At the PBEsol+DMFT level, HfNiP in P-6m2, hexagonal shows an electronic heat capacity coefficient γ of 4.218 mJ/(mol K²).
According to PBEsol+DMFT, Pt5NiGe3 in Amm2 has an electronic heat capacity coefficient γ of 5.544 mJ/(mol K²).
According to PBEsol+DMFT, IrRh<sub>2</sub>Zn in Cmmm, orthorhombic has an electronic heat capacity coefficient γ of 8.764 mJ/(mol K²).
According to PBEsol+DMFT, Sc<sub>3</sub>Pd<sub>2</sub>Ni in P4/mmm, tetragonal has an electronic heat capacity coefficient γ of 8.892 mJ/(mol K²).
According to PBEsol+DMFT, W<sub>3</sub>VCrN<sub>5</sub> in R3m, rhombohedral (with the lattice vectors of Nb<sub>3</sub>VCrN<sub>5</sub>) has an electronic heat capacity coefficient γ of 12.90 mJ/(mol K²).
At the PBEsol+DMFT level, the (100) surface plane of TiMnSb in P4/nmm, tetragonal (10.2 Å slab) shows an electronic heat capacity coefficient γ of 12.462 mJ/(mol K²).
As measured, RuB2 (Pmmn) has a Sommerfeld coefficient of 1.65 mJ/(mol K²) (from 0.085 to 3 K, from the heat capacity, on a polycrystal). At the PBEsol+DMFT level, orthorhombic RuB<sub>2</sub> (biaxially strained by -1% in the (100) plane) shows an electronic heat capacity coefficient γ of 1.596 mJ/(mol K²).
According to PBEsol+DMFT, Zr<sub>2</sub>TiZn in P4<sub>2</sub>/mmc, tetragonal has an electronic heat capacity coefficient γ of 12.688 mJ/(mol K²).
At the PBEsol+DMFT level, MgZrNi<sub>2</sub> in Fm-3m, cubic shows an electronic heat capacity coefficient γ of 7.912 mJ/(mol K²).
According to PBEsol+DMFT, Pt6Co5Si in Cmmm has an electronic heat capacity coefficient γ of 283.7 mJ/(mol K²).
According to PBEsol+DMFT, Co<sub>2</sub>AuSn in P4/mmm, tetragonal (biaxially strained by -1% in the (100) plane) has an electronic heat capacity coefficient γ of 33.748 mJ/(mol K²).
According to PBEsol+DMFT, RuCo<sub>2</sub>Al<sub>3</sub> in P4/mmm, tetragonal has an electronic heat capacity coefficient γ of 5.994 mJ/(mol K²).